{"compound": "hcp Ru", "system": "biaxially strained by +1.6% in the (0001) plane", "method": "r²SCAN", "remark": "without LO-TO splitting", "highest optical phonon frequency at Γ [cm^-1]": 264}
{"compound": "triclinic hilgardite (Ca2B5O9Cl·H2O)", "space_group": "#1", "method": "r²SCAN", "remark": "without LO-TO splitting", "highest optical phonon frequency at Γ [cm^-1]": 3642}
{"compound": "In6 Pb1 Sr2", "space_group": "#164", "method": "GGA-PBEsol", "remark": "without LO-TO splitting", "highest optical phonon frequency at Γ [cm^-1]": 144}
{"compound": "V2AlC MAX phase", "method": "optB88-vdW", "remark": "without LO-TO splitting", "highest optical phonon frequency at Γ [cm^-1]": 689}
{"compound": "Ba2SnO4", "space_group": "Pbam", "method": "SevenNet-l3i5 (machine-learned potential)", "remark": "without LO-TO splitting", "highest optical phonon frequency at Γ [cm^-1]": 550}
{"compound": "Si1 Zr2", "space_group": "#140", "system": "+1.6% biaxial strain in (001), no Poisson relaxation", "method": "GGA-PBEsol", "remark": "without LO-TO splitting", "highest optical phonon frequency at Γ [cm^-1]": 323}
{"compound": "B1 Ga3 P4", "space_group": "#38", "method": "SG4", "remark": "without LO-TO splitting", "highest optical phonon frequency at Γ [cm^-1]": 621}
{"compound": "Al3 Cl1 Li4 O12 Si3", "space_group": "#218", "method": "r²SCAN", "remark": "without LO-TO splitting", "highest optical phonon frequency at Γ [cm^-1]": 1041}
{"compound": "UGa2", "space_group": "P6/mmm", "method": "r²SCAN", "remark": "doubtful: the cell's symmetry or starting geometry may have kept it from a lower structure; without LO-TO splitting", "highest optical phonon frequency at Γ [cm^-1]": 164}
{"compound": "Mo1 Si2", "space_group": "#123", "system": "at the lattice parameters of FeSi2", "method": "GGA-PBEsol", "remark": "without LO-TO splitting", "highest optical phonon frequency at Γ [cm^-1]": 698, "experimental value": "unstrained Mo1 Si2 (I4/mmm): highest zone-centre phonon 440 cm⁻¹ (Raman scattering)"}
{"compound": "Ir2C", "space_group": "Pnnm", "method": "r²SCAN", "remark": "doubtful; without LO-TO splitting", "highest optical phonon frequency at Γ [cm^-1]": 644}
{"compound": "Ga4NP2As", "space_group": "I-42m", "system": "+3.6% shear strain between [110] and [001]", "method": "r²SCAN", "remark": "without LO-TO splitting", "highest optical phonon frequency at Γ [cm^-1]": 551}
{"compound": "Ag4 S2 Se1 Sn2 Te3", "space_group": "#1", "method": "r²SCAN", "remark": "without LO-TO splitting", "highest optical phonon frequency at Γ [cm^-1]": 283}
{"compound": "Ta2WCO2", "space_group": "Amm2", "method": "PET-MAD-S 1.6 (machine-learned potential)", "remark": "without LO-TO splitting", "highest optical phonon frequency at Γ [cm^-1]": 595}
{"compound": "Ag1 Hf2 N3", "space_group": "#164", "method": "LDA", "remark": "without LO-TO splitting", "highest optical phonon frequency at Γ [cm^-1]": 635}
{"compound": "cubic pyrochlore Ca2Nb2O7", "method": "r²SCAN", "remark": "has imaginary modes; without LO-TO splitting", "highest optical phonon frequency at Γ [cm^-1]": 878}
{"compound": "Cd3 S1 Se1 Te1", "space_group": "#44", "system": "at the lattice parameters of Hg3SSeTe", "method": "r²SCAN", "remark": "without LO-TO splitting", "highest optical phonon frequency at Γ [cm^-1]": 237}
{"compound": "Pd1 Rb2 S2", "space_group": "#36", "method": "GGA-PBEsol", "remark": "without LO-TO splitting", "highest optical phonon frequency at Γ [cm^-1]": 324}
{"compound": "MgYGe", "space_group": "I4/mmm", "method": "AM05", "remark": "without LO-TO splitting", "highest optical phonon frequency at Γ [cm^-1]": 317}
{"compound": "Cl2 I1 Mg3 N1", "space_group": "#6", "method": "r²SCAN+rVV10", "remark": "without LO-TO splitting", "highest optical phonon frequency at Γ [cm^-1]": 633}
{"compound": "Br3 In1 Pb1", "space_group": "#11", "method": "r²SCAN+rVV10", "remark": "without LO-TO splitting", "highest optical phonon frequency at Γ [cm^-1]": 141}
{"compound": "cubic InN", "method": "GGA-PBEsol", "remark": "without LO-TO splitting", "highest optical phonon frequency at Γ [cm^-1]": 451, "experimental value": "InN (F-43m): highest zone-centre phonon 457 cm⁻¹ (film, Raman scattering)"}
{"compound": "alpha-MoO3", "space_group": "#62", "method": "PET-OMAD, harmonic, on a structure that the potential relaxed and DFT didn't", "remark": "without LO-TO splitting", "highest optical phonon frequency at Γ [cm^-1]": 1017, "experimental value": "highest zone-centre phonon 995 cm⁻¹ (α, orthorhombic, powder, Raman-active modes only, Raman scattering)"}
{"compound": "BaNiO2", "space_group": "Cmcm", "system": "+3.6% shear strain between [001] and [010]", "method": "HSE06", "remark": "without LO-TO splitting", "highest optical phonon frequency at Γ [cm^-1]": 611}